Computed values

Compound & Space group & System & Theory & Remark & Result & experiment \\
\hline
rhombohedral Ru3PuBa4O12 & No. 166 & 99Ru nuclear gamma resonance (NGR) spectrum & r2SCAN meta-GGA & - & mean isomer shift δ with respect to metallic ruthenium -0.25 mm/s & - \\
Cs2Pt(CN)4Cl2 & C2/c & - & r2SCAN meta-GGA & - & average Bader volume of Cs 40.0 Å^3; average Bader volume of Pt 14.3 Å^3; average Bader volume of C 10.9 Å^3; average Bader volume of N 23.8 Å^3; average Bader volume of Cl 33.1 Å^3 & - \\
rhombohedral Bi2Ga2CaO7 & No. 155 & - & DFT (PBEsol) & without LO-TO splitting & top zone-centre optical mode 796 cm-1 & - \\
FePdNi4 & C2/m & (110) surface, 12.8 Å film & r2SCAN meta-GGA & - & average DOS within approximately ±0.2 eV of the Fermi level 0.787 states/eV per atom; near-E_F spin polarization -64.66 %; largest atomic spin magnetic moment 3.279 μ_B & - \\
orthorhombic CaAlO4B & No. 37 & - & r2SCAN meta-GGA & - & conduction-band effective mass along b 0.51 m_0; electron effective mass along [001] 0.55 m_0; electron effective mass along the a axis 0.56 m_0 & - \\
SnSbTe3 & P21/m & - & r2SCAN+rVV10 & metallic, and in good metals electrons carry most of the heat & K/μ 3.01; longitudinal speed of sound 2.77 km s⁻¹; transverse elastic wave velocity v_t 1.33 km s⁻¹; mean sound velocity v_m 1.49 km s⁻¹; θ_Debye 139 K; amorphous limit of the lattice thermal conductivity 0.30 W/m·K & - \\
amorphous Si17Ba10.3Nb8.1O64.6 & - & - & r2SCAN+rVV10 & a learned potential made the glass; this method failed its lab check; its conductivities tend to be low & AF thermal conductivity at 600 K 0.624 W/m·K & - \\
cubic calcium scandate (CaSc2O4) & No. 227 & F substitutional on O, at the chemical potential limit most favorable to the defect & r2SCAN with HSE06 band edges & further charges may be stable & formation energy at the VBM for charge state +1 -4.05 eV & - \\
Ca2Mn3O8 & R-3m & - & r2SCAN meta-GGA & - & atomic volume 12 Å³/atom & Ca2Mn3O8 (C2/m): volume 11.53 Å³/atom (diffraction) \\
orthorhombic Ti2NbZr3Ge4 & No. 38 & (100) in-plane biaxial strain of -0.8% & r2SCAN meta-GGA & - & average DOS within approximately ±0.2 eV of the Fermi level 0.754 states/eV per atom; energy relative to the unstrained structure 1.895 meV atom⁻¹; average in-plane stress (tensile positive) -2.023 GPa & - \\
monoclinic SnScSbS5 & No. 11 & - & HSE06+D3 & - & calculated minimum vertical gap between the valence and conduction bands 1.64 eV; mass density 4.20 g/cm³ & - \\
alpha-Bi4P6Se18 & - & - & HSE06 hybrid DFT & - & calculated electronic band gap 1.9 eV & - \\
tetragonal HgLiCsTe2 & No. 119 & native Te interstitial, at the chemical potential limit most favorable to the defect & r2SCAN+rVV10 with HSE06 band edges & - & formation energy at the VBM for charge state -2 5.23 eV & - \\
orthorhombic BiAgSCl2 & No. 63 & S antisite on the Cl site & r2SCAN with HSE06 band edges & - & (0/-) thermodynamic transition level above the valence band edge 0.42 eV; (0/-) thermodynamic transition level below the conduction band edge 1.54 eV & - \\
Mg3TeO6 & P21/c & - & r2SCAN meta-GGA & - & E above hull 49 meV atom⁻¹; cohesion energy 4.73 eV/atom; mass density 4.76 g/cm³; formation energy with SOC -2.280 eV/atom & Mg3TeO6 (rhombohedral Mg3TeO6 type, R-3): density 4.47 g/cm³ (X-ray density) \\
CoPt5 & P4/mmm & - & DFT-LDA & doubtful: it includes the strain energy of another functional's geometry & formation energy per atom 0.0 eV/atom & - \\
Na6VPS8 & P-4 & - & HSE06 hybrid DFT & - & calculated minimum vertical gap between the valence and conduction bands 2.60 eV; mass density 2.27 g/cm³; energy relative to the most stable decomposition products 19 meV atom⁻¹ & - \\
orthorhombic Sc4Y2SiS5 & No. 65 & - & r2SCAN meta-GGA & - & atomic volume 20 Å³/atom & - \\
Mg2Zn & Pnma & - & r2SCAN meta-GGA & - & real part ε_1 of the complex permittivity for 633 nm light -34; imaginary part of the dielectric function at 633 nm 21 & - \\
rhombohedral Sn5Ni5TaTi4 & No. 160 & - & r2SCAN meta-GGA & - & compression modulus 142 GPa & - \\
monoclinic Sn2Cu2Ca & No. 12 & -1% [001] uniaxial strain & r2SCAN meta-GGA & - & lowest zone-center optical phonon frequency (negative if imaginary) 94.96 cm-1 & - \\
orthorhombic Pb2TlRbF6 & No. 38 & - & r2SCAN meta-GGA & - & closest Pb–F contact distance 2.23 Å; closest Tl–F contact distance 2.63 Å; closest Rb–F contact distance 2.84 Å & - \\
W4Ir5Ga & P4/mmm & - & r2SCAN meta-GGA & - & σ_abs/V for a small spherical nanoparticle in water at λ = 400–700 nm 9.2 μm²/μm³; σ_abs/V for a small spherical nanoparticle in water at λ = 700–1350 nm 4.5 μm²/μm³ & - \\
hexagonal Zr3Hf3Sc & No. 176 & - & r2SCAN meta-GGA & - & atomic volume 23 Å³/atom & - \\